{"compound": "Rb2NaGaBi2", "space_group": "Ibam", "method": "r2SCAN+rVV10 shifted to the HSE06 gap", "long-wavelength refractive index": 3.22, "high-frequency dielectric constant ε∞": 10.4, "refractive index at a wavelength of 589 nm": 3.54, "birefringence Δn at long wavelengths": 0.335, "optical anisotropy Δn (589 nm)": 1.487, "direct absorption onset at α = 1 μm⁻¹ [eV]": 0.90}
{"compound": "gamma′-GaSe", "system": "at T = 600 K", "method": "r2SCAN+rVV10", "κL,a [W/(m·K)]": 9.8, "lattice thermal conductivity along [010] [W/(m·K)]": 9.8, "κ_lat (c axis) [W/(m·K)]": 0.87}
{"compound": "La3PdAu3", "space_group": "Imm2", "method": "r²SCAN", "principal component of the electric field gradient at the palladium site [×10²¹ V/m²]": 12.0, "η of the EFG at Pd": 0.25, "Pd quadrupolar coupling magnitude [MHz]": 191, "highest NQR transition frequency for Pd [MHz]": 56.5}
{"compound": "HoPt", "space_group": "Pnma", "method": "r²SCAN", "mean atomic volume [Å^3/atom]": 21.5}
{"compound": "Cs3Ag2HgCl9", "space_group": "P-3m1", "method": "r2SCAN+rVV10", "plasma frequency ωp [eV]": 2.12, "square root of the mean-square Fermi velocity [×10⁵ m/s]": 4.23, "λ × ρ0 [×10⁻¹⁶ Ω m²]": 50.9, "minimum unscreened plasma frequency [eV]": 2.04, "maximum plasma energy ħω_p [eV]": 2.16, "ρλ product along the best axis [×10⁻¹⁶ Ω m²]": 50.3}
{"compound": "Ag3Sc2SnSe6", "space_group": "C2/m", "method": "r²SCAN", "shortest Sc–Se bond length [Å]": 2.71, "shortest Ag–Se bond length [Å]": 2.76, "shortest Sn–Se bond length [Å]": 2.84}
{"compound": "PrRu4As12", "space_group": "Im-3", "method": "r²SCAN", "remark": "metallic, and in good metals electrons carry most of the heat", "B/G": 1.69, "P-wave velocity VP [km/s]": 5.64, "vt [km/s]": 3.24, "vm [km/s]": 3.60, "Debye temperature TD [K]": 407, "minimum lattice thermal conductivity [W/(m·K)]": 0.97}
{"compound": "LTO La2CuO4", "experiment": "longitudinal speed of sound = 5.05 km/s (orthorhombic, single crystal, average derived from single-crystal elastic constants, resonant ultrasound), transverse speed of sound = 3.25 km/s (orthorhombic, single crystal, average derived from single-crystal elastic constants, resonant ultrasound), Debye temperature = 385 K (calorimetric, quoted from Junod's 1989 specific-heat review)", "method": "r²SCAN", "B/G": 2.09, "P-wave velocity VP [km/s]": 5.60, "vt [km/s]": 3.03, "vm [km/s]": 3.38, "Debye temperature TD [K]": 421, "minimum lattice thermal conductivity [W/(m·K)]": 1.1}
{"compound": "Sr6Se5", "space_group": "C2/m", "method": "HSE06 with spin–orbit coupling", "intrinsic electrical conductivity divided by the relaxation time at 600 K [×10¹⁸ per Ω m s]": 0.021, "intrinsic electrical conductivity divided by the relaxation time at 900 K [×10¹⁸ per Ω m s]": 0.31}
{"compound": "1L-PtS2 on a NiAl(110) electrode", "method": "r2SCAN+rVV10", "remark": "the sheet didn't stay whole", "unrelaxed work of adhesion [J/m2]": 1.44, "out-of-plane spacing between the 2D layer and the electrode [Å]": 2.16, "contact work function [eV]": 4.91, "vacuum-level shift ΔE_vac upon sheet adsorption [eV]": 0.405}
{"compound": "β-Ga2O3", "system": "Pd_{i}", "method": "r2SCAN with HSE06 band edges", "remark": "further charges may be stable", "unpaired electron count at charge +4": 0.00, "unpaired electron count at charge +2": 0.00, "unpaired electron count at charge +1": 1, "unpaired electron count at charge 0": 0.00}
{"compound": "Sr2OI2", "space_group": "Ibam", "system": "hole carriers", "method": "r2SCAN with spin–orbit coupling", "S (900 K, doping 1e+18 cm⁻³) [μV/K]": 749, "S (900 K, doping 1e+19 cm⁻³) [μV/K]": 551, "S (900 K, doping 1e+20 cm⁻³) [μV/K]": 354, "S (900 K, doping 1e+21 cm⁻³) [μV/K]": 169}
{"compound": "Y4Ir7Ge6", "space_group": "Im-3m", "method": "r²SCAN", "ΔHf [eV per atom]": -0.95}
{"compound": "Li8SnO6", "space_group": "R-3", "system": "at T = 300 K", "method": "r²SCAN", "percentage ratio of third-order to harmonic forces under classical thermal sampling": 18, "percent 4-phonon contribution to τ⁻¹ of heat-carrying phonons": 10, "percentage of lattice thermal conductivity from wave-like tunnelling": 16}
{"compound": "orthorhombic perovskite SrRuO3(010)/orthorhombic FeP2(101)", "method": "r2SCAN+rVV10", "minimum distance across the interface d_min [Å]": 1.68, "interface dipole [eV]": 0.18}
{"compound": "Al10Si2O19", "space_group": "Pm", "system": "n-type carriers", "method": "HSE06 with spin–orbit coupling", "maximum PF/τ at 300 K [×10¹⁰ W/(m K² s)]": 3.2, "maximum PF/τ at 600 K [×10¹⁰ W/(m K² s)]": 6.9, "maximum PF/τ at 900 K [×10¹⁰ W/(m K² s)]": 10}
{"compound": "(001) LaOBr surface", "space_group": "P4/nmm", "system": "outermost layer Br, subsurface La, from the bulk band edges", "method": "HSE06", "surface ionization potential [eV]": 7.85}
{"compound": "Ca3NpHf2N6", "space_group": "C2/m", "method": "HSE06", "computed Eg^dir [eV]": 0.77}
{"compound": "CuAgZn3", "space_group": "Pnma", "method": "r²SCAN", "Cu 3d PDOS at EF (states/eV/Cu atom)": 0.056, "Ag 4d PDOS at EF (states/eV/Ag atom)": 0.032, "Zn 3d PDOS at EF (states/eV/Zn atom)": 0.005}
{"compound": "YZrSn", "space_group": "P4/nmm", "method": "r²SCAN", "principal component of the electric field gradient at the yttrium site [×10²¹ V/m²]": -4.21, "η of the EFG at Y": 0.00, "principal component of the electric field gradient at the zirconium site [×10²¹ V/m²]": -0.29, "η of the EFG at Zr": 0.00, "Zr quadrupolar coupling magnitude [MHz]": 1.23, "highest NQR transition frequency for Zr [MHz]": 0.369}
{"compound": "Sr3Ca3SnS8", "space_group": "R-3m", "method": "r2SCAN+rVV10", "shortest Sn–S bond length [Å]": 2.61, "shortest Ca–S bond length [Å]": 2.85, "shortest Sr–S bond length [Å]": 2.95}
{"compound": "marcasite FeTe2", "space_group": "Pnnm", "system": "V_{Te}", "method": "r2SCAN with HSE06 band edges", "remark": "further charges may be stable", "(−/2−) thermodynamic transition level above the valence band edge [eV]": 0.65, "(−/2−) thermodynamic transition level below the conduction band edge [eV]": 0.44, "(2−/3−) thermodynamic transition level above the valence band edge [eV]": 0.69, "(2−/3−) thermodynamic transition level below the conduction band edge [eV]": 0.40}
{"compound": "ZrNi2Zn20", "space_group": "Fd-3m", "system": "dilute S dopant", "method": "r²SCAN", "remark": "it replaces Zn", "dissolution energy at saturation [eV]": 2.19, "volume change of the host lattice [Å³ per solute atom]": 7.6}
{"compound": "Zn18.8Ge11.7Ga4.7W3.9O60.9 glass", "method": "r2SCAN+rVV10", "remark": "a learned potential made the glass; this method failed its lab check; its conductivities tend to be low", "κAF at 100 K [W/(m·K)]": 0.402, "κAF at 150 K [W/(m·K)]": 0.511, "κAF at 200 K [W/(m·K)]": 0.580, "κAF at 250 K [W/(m·K)]": 0.625, "κAF at 400 K [W/(m·K)]": 0.699, "κAF at 500 K [W/(m·K)]": 0.723}